{"compound": "CaGeO3", "space_group": "P-1", "method": "r2SCAN meta-GGA", "elastic constant C45 [GPa]": 1.4, "elastic constant C46 [GPa]": -8.2, "elastic constant C56 [GPa]": -1.8}
{"compound": "orthorhombic Mg2HfO4", "space_group": "Imma", "method": "r²SCAN+D3(BJ)-ATM", "volume per atom [Å3/atom]": 12}
{"compound": "orthorhombic tritantalum pentanitride", "space_group": "Cmcm", "system": "V_Ta, Wyckoff 4c, x = 0, y = 0.2, z = 0.25, at equilibrium with the competing phases the host would decompose into", "method": "r²SCAN with HSE06 band edges", "E_f(q = +1, EF = E_VBM) [eV]": 4.92, "E_f(q = 0, EF = E_VBM) [eV]": 6.30, "E_f(q = -1, EF = E_VBM) [eV]": 8.43, "E_f(q = -2, EF = E_VBM) [eV]": 10.20, "E_f(q = -3, EF = E_VBM) [eV]": 11.37, "E_f(q = -5, EF = E_VBM) [eV]": 14.20}
{"compound": "MoO3", "space_group": "P63", "method": "DFT-LDA", "remark": "doubtful: it includes the strain energy of another functional's geometry", "formation energy from the elements [eV atom⁻¹]": -2.3, "measured": "MoO3 (orthorhombic MoO3 type, Pnma): formation enthalpy -180.3 kcal/mol (298 K)"}
{"compound": "cubic Ga3AlP4", "space_group": "P-43m", "system": "C_P, in the growth regime where the defect forms most readily", "method": "r²SCAN with HSE06 band edges", "E_f(q = 0, EF = E_VBM) [eV]": 2.27, "E_f(q = -1, EF = E_VBM) [eV]": 2.35}
{"compound": "tetragonal Cu2GaBS4", "space_group": "I-42m", "method": "r²SCAN+rVV10", "magnetization M [Bohr magnetons per atom]": 0.0}
{"compound": "WSe2(0001)/AlGaN2(100) [wurtzite (11-20)]", "method": "r²SCAN+rVV10", "work of separation per unit area [J/m^2]": 0.38, "minimum atom–atom distance between film and substrate [Å]": 3.15, "interfacial dipole [eV]": -0.30}
{"compound": "monoclinic Zn7Al5", "space_group": "C2/m", "method": "r2SCAN meta-GGA", "unscreened Drude plasma energy [eV]": 7.57, "lowest of the three principal unscreened plasma energies [eV]": 6.61, "first (lowest) plasmon energy [eV]": 13.73, "Q_LSP (−ε′/ε″) at 633 nm": 1.7, "solar absorptance of an opaque sample [%]": 13, "daylight transmission at 10 nm thickness [%]": 10}
{"compound": "C14H14ClN3O2", "space_group": "P21", "method": "r²SCAN+rVV10", "first-neighbor distance r(C–H) [Å]": 1.08, "first-neighbor distance r(C–O) [Å]": 1.22, "first-neighbor distance r(N–N) [Å]": 1.29, "first-neighbor distance r(C–C) [Å]": 1.34, "first-neighbor distance r(C–N) [Å]": 1.36, "first-neighbor distance r(C–Cl) [Å]": 1.74}
{"compound": "monoclinic LiGa(NH2)4", "space_group": "P21", "method": "r2SCAN meta-GGA", "remark": "signs depend on the cell's orientation", "second-order NLO tensor element d16 [pm/V]": 1.07, "second-order NLO tensor element d22 [pm/V]": 0.55, "second-order NLO tensor element d14 [pm/V]": 0.15, "second-order NLO tensor element d23 [pm/V]": 0.02}
{"compound": "orthorhombic MgB2C2", "space_group": "Cmce", "method": "r²SCAN+SOC", "remark": "The undoped crystal's own electrons and holes change the coefficient by 10 μV/K or more up to 10¹⁸ per cm³ at 900 K, and the second set's often at heavier doping and lower temperature too. Those values hang on the gap, and on giving electrons and holes the same relaxation time. r2SCAN usually makes a gap too narrow. HSE06 gives these bands a gap of 1.85 eV", "intrinsic a-axis conductivity normalised by the relaxation time τ at 600 K [×10¹⁸ per Ω m s]": 8.2e-05, "intrinsic a-axis conductivity normalised by the relaxation time τ at 900 K [×10¹⁸ per Ω m s]": 0.010, "intrinsic b-axis conductivity normalised by the relaxation time τ at 600 K [×10¹⁸ per Ω m s]": 5.5e-05, "intrinsic b-axis conductivity normalised by the relaxation time τ at 900 K [×10¹⁸ per Ω m s]": 0.0082, "σc/τ (undoped, 600 K) [×10¹⁸ per Ω m s]": 1.4e-05, "σc/τ (undoped, 900 K) [×10¹⁸ per Ω m s]": 0.0023}
{"compound": "orthorhombic AgPt3O6", "space_group": "Cmmm", "method": "r2SCAN meta-GGA", "magnetic polarization J [T]": 0.060, "Fermi-level spin polarization [%]": -38}
{"compound": "cubic K3SbSe3", "space_group": "P213", "system": "300 K", "method": "r²SCAN+rVV10", "50% quantile of the κL-weighted phonon frequency distribution [cm^-1]": 23, "90% quantile of the κL-weighted phonon frequency distribution [cm^-1]": 56}
{"compound": "tetragonal Cu2GaAlS4", "space_group": "I-4", "system": "300 K", "method": "r2SCAN meta-GGA", "median mean free path (MFP) of heat-conducting phonons [nm]": 290, "v_median of heat-carrying phonons [km s⁻¹]": 3.1, "median phonon scattering time for heat-carrying modes [ps]": 94}
{"compound": "monoclinic Rb2ThSnS4", "space_group": "P2/m", "system": "Th_i⁰, supercell of 32 atoms", "method": "HSE06 hybrid DFT", "theoretical widest band gap in the vicinity of the Fermi level [eV]": 1.236, "theoretical gap between the highest occupied and lowest unoccupied levels [eV]": 1.236}
{"compound": "tetragonal MnRh2Ga3", "space_group": "P4/mmm", "method": "r2SCAN meta-GGA", "volume per atom [Å3/atom]": 14}
{"compound": "orthorhombic Ca2Si", "space_group": "Pnma", "system": "P on Si's site", "method": "HSE06 hybrid DFT", "remark": "further charges may be stable", "ε(1+/0) − Ev [eV]": 0.71, "donor ionization energy (1+/0) [eV]": 0.00}
{"compound": "BiAl2Se4", "space_group": "P4/nnc", "method": "r²SCAN+SOC", "undoped conductivity σ divided by scattering time τ at 900 K [×10¹⁸ per Ω m s]": 0.00013}
{"compound": "trigonal CaAcPuO6", "space_group": "P-31c", "method": "r²SCAN+U", "average Bader charge of Ca [e]": 1.59, "average Bader charge of Ac [e]": 2.40, "average Bader charge of Pu [e]": 2.75, "average Bader charge of O [e]": -1.12}
{"compound": "orthorhombic Zn2GeAs4", "space_group": "Pnma", "method": "r2SCAN meta-GGA", "elastic constant C11 [GPa]": 102, "elastic constant C12 [GPa]": 24.1, "elastic constant C13 [GPa]": 35.5, "elastic constant C22 [GPa]": 116, "elastic constant C23 [GPa]": 46.7, "elastic constant C33 [GPa]": 103}
{"compound": "cubic Ba3AsCl3", "space_group": "Pm-3m", "method": "r2SCAN meta-GGA", "r2SCAN band gap without spin-orbit coupling [eV]": 1.21}
{"compound": "amorphous (Nb2O5)0.46(SiO2)0.423(TiO2)0.117", "method": "r2SCAN meta-GGA", "remark": "a learned potential made the glass", "static relative permittivity": 16.393}
{"compound": "tetragonal Ba2Ca2Bi2Se", "space_group": "I4/mmm", "system": "electrons as charge carriers", "method": "r²SCAN+SOC", "remark": "The undoped crystal's own electrons and holes change the coefficient by 10 μV/K or more up to 10¹⁸ per cm³ at 600 K and up to 10¹⁹ at 900 K, and the second set's often at heavier doping and lower temperature too. Those values hang on the gap, and on giving electrons and holes the same relaxation time. r2SCAN usually makes a gap too narrow. HSE06 gives these bands a gap of 0.45 eV", "thermoelectric power at 600 K and a carrier density of 1e+18 cm⁻³ [uV/K]": -168, "thermoelectric power at 600 K and a carrier density of 1e+19 cm⁻³ [uV/K]": -243, "thermoelectric power at 600 K and a carrier density of 1e+20 cm⁻³ [uV/K]": -105}
{"compound": "C40 chromium disilicide", "space_group": "P6222", "method": "r2SCAN meta-GGA", "bulk modulus K [GPa]": 216, "measured": "bulk modulus 172 GPa (single crystal)"}
{"compound": "monoclinic GaAl3N4", "space_group": "Pm", "system": "Ga_Al, Wyckoff site 1a, (x, y, z) = (0.5, 0, 0.33), atomic chemical potentials minimizing the defect formation energy", "method": "r²SCAN with HSE06 band edges", "E_f(q = 0, EF = E_VBM) [eV]": 0.06}
{"compound": "MgLu2GeO6", "space_group": "R3", "system": "+2.4% biaxial strain in the (0001) plane", "method": "DFT (PBEsol)", "lowest optical phonon frequency at Γ (imaginary shown as negative) [cm^-1]": 115.7, "one-third of the trace of the high-frequency dielectric tensor": 4.253, "static refractive index n(0) averaged over directions": 2.062, "Δn (ne − no)": -0.059}
{"compound": "trigonal Ba3Au2Zn2As4", "space_group": "P-3m1", "system": "+3% uniaxial strain parallel to [1-100]", "method": "r2SCAN meta-GGA", "average transverse strain [%]": -0.758}
{"compound": "Cd2Sn2AsSb3", "space_group": "C2", "system": "+3% uniaxial strain along [100]", "method": "r2SCAN meta-GGA", "lowest optical phonon frequency at Γ (imaginary shown as negative) [cm^-1]": 38.14}
{"compound": "monoclinic InAl7PAs7", "space_group": "Cm", "system": "P_As⁰ (site 2 of 5), supercell of 32 atoms", "method": "DD-RSH-CAM", "theoretical widest band gap in the vicinity of the Fermi level [eV]": 2.126, "theoretical gap between the highest occupied and lowest unoccupied levels [eV]": 2.126}
{"compound": "orthorhombic ZnMnScS4", "space_group": "Imma", "method": "r2SCAN meta-GGA", "remark": "elastically unstable", "elastic constant C44 [GPa]": 42.0, "elastic constant C55 [GPa]": 40.9, "elastic constant C66 [GPa]": -1.5}
{"compound": "hexagonal ErCuPb", "space_group": "P63mc", "method": "r²SCAN+SOC", "remark": "The undoped crystal's own electrons and holes change the coefficient by 10 μV/K or more up to 10²⁰ per cm³ at 300 K, up to 10²¹ at 600 K and up to 10²¹ at 900 K, and the second set's often at heavier doping and lower temperature too. Those values, of which some even have their sign reversed, hang on the overlap, and on giving electrons and holes the same relaxation time. r2SCAN can close a real gap. In the DFT code and without spin-orbit coupling, HSE06 gives these bands no gap", "Seebeck coefficient at zero doping and 300 K with 1/τ(E) ∝ DOS(E) [uV/K]": 3, "Seebeck coefficient at zero doping and 600 K with 1/τ(E) ∝ DOS(E) [uV/K]": 10, "Seebeck coefficient at zero doping and 900 K with 1/τ(E) ∝ DOS(E) [uV/K]": 13}
{"compound": "Pt(111) on ZrO2(111) (baddeleyite structure)", "method": "r²SCAN+rVV10", "remark": "this method failed a lab check: a work of adhesion's change between two substrates", "interface separation energy [J/m^2]": 1.22, "work of adhesion (capped at twice the metal surface energy) [J/m^2]": 1.22, "Young–Dupré contact angle [deg]": 115}